Formula, Symmetry, Case, measured, Method, Remark, Result
InCu2SiS4, I-42m, on the lattice of AuCu2SiS4, -, HSEsol+SOC, -, calculated band gap 0.00 eV
cubic double perovskite La2CoFeO6, -, -, -, r2SCAN+U, -, calculated band gap 2.63 eV
Sr2ScBiO6, R-3, -, -, r2SCAN, -, lowest optical phonon at the zone centre (negative if imaginary) -34.01 cm⁻¹; mean electronic relative permittivity 4.389; long-wavelength refractive index (mean over directions) 2.095; birefringence (extraordinary less ordinary index) -0.023
Sc5Zn2Sb, "I4/mcm, no. 140", -, -, r2SCAN, -, electrons outside the atoms per formula unit 0.31
glassy Ge0.38S0.36Te0.26, -, -, -, r2SCAN with HSE06's shift, a learned potential made the glass, refractive index at 1550 nm 3.114
(010)-oriented ErSeO3Cl surface, "Pnma, no. 62", 10.4-Å-thick slab, -, PBEsol, -, surface ionization energy 6.95 eV
ordered Cd0.25Zn0.75Se0.75Te0.25, "P3m1, no. 156", uniaxial strain ε = +1.5% along [11-20], -, optPBE-vdW, -, lowest optical phonon at the zone centre (negative if imaginary) 26.26 cm⁻¹
AuAs3Te4, "I4/mmm, no. 139", -, -, HSE06, -, calculated band gap 0.00 eV
ordered Hf0.875Zr0.125O2, "P1, no. 1", niobium on the zirconium site, -, r2SCAN with HSE06 band edges, -, transition level above valence band (0/-1) 4.19 eV
Cs2NaGaBr6, "Fm-3m, no. 225", -, -, r2SCAN+D3(BJ)-ATM, -, lowest optical phonon at the zone centre (negative if imaginary) 26.83 cm⁻¹; mean electronic relative permittivity 3.269; long-wavelength refractive index (mean over directions) 1.808; birefringence (extraordinary less ordinary index) 0.000
C2H6OSe, "P-1, no. 2", -, "volume = 10.06 Å³/atom (173 K, diffraction)", r2SCAN+rVV10, -, volume 9.4 Å³ per atom
Ba2Bi2O7, "Imma, no. 74", n-type carriers, -, HSE06+SOC, -, Seebeck coefficient at 600 K (doping 1e+18 per cm³) -443 μV/K; Seebeck coefficient at 600 K (doping 1e+19 per cm³) -250 μV/K; Seebeck coefficient at 600 K (doping 1e+20 per cm³) -92 μV/K
Sr2Ru3O8, "C2/m, no. 12", -, -, r2SCAN+rVV10, -, magnetic moment 0.00 μB per atom
LaCdSi2, "P-3m1, no. 164", -, -, LDA, -, density of states within about 0.2 eV of the Fermi level 0.423 states/eV per atom
Sr6RhPd2, "P21/c, no. 14", -, -, r2SCAN, -, "electrons per atom (filled shells, Rh 4d) 9.2; band centre from the Fermi level (filled shells, Rh 4d) -1.69 eV; electrons per atom (filled shells, Pd 4d) 9.8; band centre from the Fermi level (filled shells, Pd 4d) -2.49 eV"
Pd6PtSn12, R-3, -, -, r2SCAN, -, states at Fermi level with spin-orbit coupling 0.37 per eV per atom
ordered Ge0.2Si0.8, "I41/amd, no. 141", -, -, HSE06, -, calculated smallest direct gap 1.069 eV
Ti2Si, I4/mcm, (101) surface, -, r2SCAN, -, surface energy 2.26 J/m²
FeCu2Al4, I4/mmm, -, -, HSE03, -, lowest optical phonon at the zone centre (negative if imaginary) 122.4 cm⁻¹
Ba2Ca(PO4)2, "C2/m, no. 12", -, -, r2SCAN, elastically unstable, density 3.76 g/cm³
FeTeCl7, "P1, no. 1", P = 8 GPa, -, rev-vdW-DF2, -, magnetic moment 0.56 μB per atom
LaTeF, "P4/nmm, no. 129", -, -, r2SCAN, -, hole mass (in the ab plane) 0.38 m_e; hole mass (along c) 4.8 m_e
RhPSe, P213, at 10 GPa, -, PBEsol+DMFT, -, largest lasting moment of a d shell in the paramagnet 0.030 μB; largest instantaneous moment of a d shell 1.167 μB
Cu2NiF6, C2/m, -, -, r2SCAN+U, -, energy above hull 46 meV/atom; density 4.94 g/cm³